Calculated properties

With r2SCAN+D4, we obtain for samarium selenite in P-1, triclinic a modulus of rigidity of 28 GPa and a tensile modulus of 70 GPa. Calculations on BaH2O14P4Si in P-1, triclinic with DFT-r2SCAN yield a modulus of rigidity of 37.0 GPa, a tensile modulus of 91.5 GPa, a Poisson's ratio of 0.24, a theoretical density of 3.32 g/cm^3, a bulk modulus of 51.0 GPa and a universal anisotropic index of 1.8. With DFT-r2SCAN, we obtain for CdLaPd in P-62m, hexagonal a modulus of rigidity of 24 GPa and a tensile modulus of 66 GPa. With DFT-PBEsol, we obtain for L10 HgPt a modulus of rigidity of 42 GPa and a tensile modulus of 117 GPa. With r2SCAN+rVV10, we obtain for MoSe8W3 in P-6m2, hexagonal a modulus of rigidity of 37.2 GPa, a tensile modulus of 90.0 GPa, a Poisson's ratio of 0.21, a theoretical density of 8.57 g/cm^3, a bulk modulus of 38.9 GPa and a universal anisotropic index of 4.4. With DFT-r2SCAN, we obtain for Cu12Ga3Zn in P4/mmm, tetragonal a modulus of rigidity of 44.4 GPa, a tensile modulus of 121 GPa, a Poisson's ratio of 0.36, a theoretical density of 8.91 g/cm^3, a bulk modulus of 149 GPa and a universal anisotropic index of 3.9. Calculations on WC-type niobium nitride in P-6m2, hexagonal with DFT-r2SCAN yield a modulus of rigidity of 226 GPa and a tensile modulus of 553 GPa. In experiments on NbN (hexagonal epsilon, P63/mmc), the Young's modulus is 510 GPa (ceramic, 300 K, ultrasonic measurements). In experiments on NbN (phase not stated), the shear modulus is 156 GPa (isotropic average). Calculations on Mo3Ta4W in Pmmm, orthorhombic with DFT-r2SCAN yield a modulus of rigidity of 77.7 GPa, a tensile modulus of 211 GPa, a Poisson's ratio of 0.36, a theoretical density of 14.9 g/cm^3, a bulk modulus of 244 GPa and a universal anisotropic index of 0.36. Calculations on CFePdY2 in P4/mmm, tetragonal with DFT-r2SCAN yield a modulus of rigidity of 53.9 GPa, a tensile modulus of 139 GPa, a Poisson's ratio of 0.28, a theoretical density of 6.44 g/cm^3, a bulk modulus of 107 GPa and a universal anisotropic index of 1.2. Calculations on Te2O5 in P21 with DFT-r2SCAN yield a modulus of rigidity of 45 GPa and a tensile modulus of 105 GPa. With DFT-r2SCAN, we obtain for D019 Fe3Sn in P63/mmc a modulus of rigidity of 52 GPa and a tensile modulus of 136 GPa. Calculations on Cu2Mo3Se4 in P-1, triclinic with DFT-r2SCAN yield a modulus of rigidity of 25.4 GPa, a tensile modulus of 65.7 GPa, a Poisson's ratio of 0.29, a theoretical density of 6.87 g/cm^3, a bulk modulus of 46.1 GPa and a universal anisotropic index of 2.0. Calculations on Cd3Mg2Sr in P6/mmm, hexagonal with DFT-r2SCAN yield a modulus of rigidity of 29 GPa and a tensile modulus of 71 GPa. With DFT-r2SCAN, we obtain for Zr3V2Ga3 in P63/mcm a modulus of rigidity of 70.6 GPa, a tensile modulus of 176 GPa, a Poisson's ratio of 0.24, a theoretical density of 6.80 g/cm^3, a bulk modulus of 113 GPa and a universal anisotropic index of 0.20. With r2SCAN+rVV10, we obtain for Br6HfMn in P-31c, trigonal a modulus of rigidity of 10 GPa and a tensile modulus of 25 GPa. With DFT-r2SCAN, we obtain for AuSn2 in R-3m, rhombohedral a modulus of rigidity of 13.3 GPa, a tensile modulus of 37.7 GPa, a Poisson's ratio of 0.41, a theoretical density of 9.57 g/cm^3, a bulk modulus of 70.4 GPa and a universal anisotropic index of 1.1. Experimentally, AuSn2 (Pbca) has a Young's modulus of 103 GPa (interfacial layer, nanoindentation). Experimentally, AuSn2 (ε, orthorhombic, Pbca) has a density of 10.07 g/cm³. With r2SCAN+rVV10, we obtain for AgRb2S4V in Fddd, orthorhombic a modulus of rigidity of 9.6 GPa, a tensile modulus of 25.0 GPa, a Poisson's ratio of 0.31, a theoretical density of 3.46 g/cm^3, a bulk modulus of 20.4 GPa and a universal anisotropic index of 1.8. Calculations on B2MoTa in Amm2, orthorhombic with DFT-r2SCAN yield a modulus of rigidity of 210 GPa, a tensile modulus of 514 GPa, a Poisson's ratio of 0.23, a theoretical density of 11.5 g/cm^3, a bulk modulus of 312 GPa and a universal anisotropic index of 0.10. Calculations on Cd5STe4 in Imm2, orthorhombic with r2SCAN+rVV10 yield a modulus of rigidity of 14 GPa and a tensile modulus of 38 GPa. With r2SCAN+rVV10, we obtain for tungsten oxytetrachloride in I4, tetragonal a modulus of rigidity of 11.1 GPa, a tensile modulus of 27.0 GPa, a Poisson's ratio of 0.22, a theoretical density of 4.09 g/cm^3, a bulk modulus of 13.7 GPa and a universal anisotropic index of 2.6. In the lab, it shows a density of 3.95 g/cm³ (tetragonal). Calculations on nickel(II) hexafluoroantimonate in P-1, triclinic with r2SCAN+U+rVV10 yield a modulus of rigidity of 21.5 GPa, a tensile modulus of 52.2 GPa, a Poisson's ratio of 0.21, a theoretical density of 4.66 g/cm^3, a bulk modulus of 29.2 GPa and a universal anisotropic index of 0.45. Calculations on Sr2Sc2Sb2S in I4/mmm with r2SCAN+rVV10 yield a modulus of rigidity of 27.7 GPa, a tensile modulus of 71.0 GPa, a Poisson's ratio of 0.28, a theoretical density of 4.54 g/cm^3, a bulk modulus of 53.7 GPa and a universal anisotropic index of 1.1. Calculations on FGaO in P41212, tetragonal with DFT-r2SCAN yield a modulus of rigidity of 31 GPa and a tensile modulus of 85 GPa. Calculations on Ni5Ga3Ge2 in Cmcm with DFT-r2SCAN yield a modulus of rigidity of 79.2 GPa, a tensile modulus of 204 GPa, a Poisson's ratio of 0.29, a theoretical density of 8.42 g/cm^3, a bulk modulus of 162 GPa and a universal anisotropic index of 0.02.